Computed values

- Li₂MnNpCl₈ (space group No. 10): r²SCAN+U magnetic moment 0.00 Bohr magnetons per atom
- Pd₂Pb (space group No. 194): r2SCAN electronic density of states near the Fermi level (within about 0.2 eV) 0.474 states/eV per atom
- CdO (cadmium oxide) (space group No. 225), +1.6% equibiaxial strain in (001): rev-vdW-DF2 (remark: without LO-TO splitting) maximum zone-center phonon frequency (no LO-TO splitting) 293 1/cm; vs experiment: unstrained CdO (rocksalt, Fm-3m): highest zone-centre phonon = 262 cm⁻¹ (infrared measurements)
- NaMnGeF5 (space group C2/c): r²SCAN+U largest sphere-integrated spin magnetic moment 4.29 μ_B, avg. spin splitting (VBM − 1 eV to VBM) 0.044 eV, average spin splitting within 1 eV above the conduction band minimum 0.027 eV, energy of the lowest competing magnetic order relative to the lowest altermagnetic order 0.0 meV per magnetic atom
- Ba₂FeTiO₆ (space group No. 225): HSE06 calculated min. direct gap 1.81 eV
- WRh₆Sb (space group No. 123): r2SCAN average W Bader charge 1.18 e, average Rh Bader charge -0.30 e, average Sb Bader charge 0.63 e
- BaSi₇N₁₀ (space group No. 7): r2SCAN (remark: signs depend on the cell's orientation) e11 -0.11 C/m2, e12 0.21 C/m2, e13 -0.04 C/m2, e15 -0.15 C/m2, e24 0.07 C/m2, e26 -0.06 C/m2
- Sc4In2O (space group I4/mmm): r2SCAN real dielectric function ε1(633 nm) -1.7, ε2 at 633 nm 15
- Ir₂S₃ (iridium(III) sulfide) (space group No. 60), neutral S vacancy (V_{S}), S-rich growth conditions, 4c site at fractional coordinates (0, 0.55, 0.25): r2SCAN ΔEf 3.11 eV
- Ag₂CuSbS₄ (space group No. 82), cell parameters taken from Ag₂CuAsS₄: rSCAN calculated E_gap 0.24 eV
- amorphous ZrO₂, substitutional Tl on the Zr site (Tl_{Zr}), arithmetic mean over sites: HSE06 (remark: this method failed its lab check; a learned potential made the glass) E(1-/0) - E_VBM 1.12 eV, E_CBM - E(1-/0) 4.09 eV, E(2-/1-) - E_VBM 3.75 eV, E_CBM - E(2-/1-) 1.46 eV, E(3-/2-) - E_VBM 2.75 eV, E_CBM - E(3-/2-) 2.45 eV
- CdSiAsP (space group No. 24), substitutional In on the Cd site (In_{Cd}), at the chemical potential limit most favorable to the defect: r²SCAN with HSE06 band edges E_f(q = +1, EF = E_VBM) -0.56 eV, E_f(q = 0, EF = E_VBM) 1.27 eV, E_f(q = -1, EF = E_VBM) 3.42 eV
- Zr₂N (space group No. 141), +4.5% (001) biaxial strain, out-of-plane dimension fixed: PET-OMat-S (machine-learned potential) strain energy Es 70.19 meV/atom, half-trace of the in-plane stress tensor (compression negative) 13.41 GPa
- 4H-silicon carbide, Ti-Be pair (Ti_{Si}–Be_{Si}): HSE06 (remark: shallow levels aren't counted) maximum stable defect charge q 0 e, lowest stable charge state -2 e
- VRuIrPt (space group Pmmm), on the lattice of VFeIrPt: WC electronic density of states near the Fermi level (within about 0.2 eV) 0.573 states/eV per atom, ⟨vF⟩ 4.719 10⁵ m/s
- TiIrO₄ (space group No. 31): r2SCAN calculated E_gap 0.00 eV
- Zn2SiS4 (space group I-4), temperature: 300: Boltzmann equation in r²SCAN r2SCAN BTE lattice thermal conductivity at room temperature, averaged over x, y and z 11.03 W/m·K, κ_lat along the lowest-conductivity axis (T = 300 K, r²SCAN) 10.59 W/m·K, lattice thermal conductivity anisotropy κ_max/κ_min at room temperature (r2SCAN) 1.06, average frequency-normalised phonon broadening at room temperature at the r2SCAN level 1.1 %, fraction of the phonon thermal conductivity carried by interband tunneling at room temperature (r2SCAN BTE) 0.71 %
- Zr(SO₄)₂ (zirconium sulfate) (space group No. 62), (100) facet, O (out of 3 O) termination above O, O, a half-occupied layer of S, 2 O (out of 3 O) and S, from the bulk band edges: HSE06 surface electron affinity 5.29 eV
- V₃RuRh₂ (space group No. 65): r2SCAN electronic density of states at the Fermi level N(EF) 0.87 per eV per atom
- Ca₃Cr₂Si₄O₁₄ (space group No. 15): HSE06 calculated min. direct gap 4.35 eV
- amorphous Si₂₆.₁La₈.₇O₆₅.₂: r²SCAN+rVV10 (remark: a learned potential made the glass; this method failed its lab check; its conductivities tend to be low) κAF at 600 K 0.826 W/m·K
- LaY₂Al₃ (space group No. 123): r2SCAN volume-normalized absorption cross section of a small nanosphere in water (400–700 nm) 13 μm²/μm³, volume-normalized absorption cross section of a small nanosphere in water (700–1350 nm) 3.1 μm²/μm³
- MgAl₄ (space group No. 71): r2SCAN real dielectric function ε1(633 nm) -50, ε2 at 633 nm 28
- BaNiC₂ (space group No. 38), for T = 300 K: r2SCAN grain-interior phonon thermal conductivity parallel to a at 100 nm grain size 4.9 W/m·K, lattice contribution to the thermal conductivity along b within one grain of size 100 nm 7.8 W/m·K, c-axis lattice thermal conductivity of a single 100 nm grain 8.1 W/m·K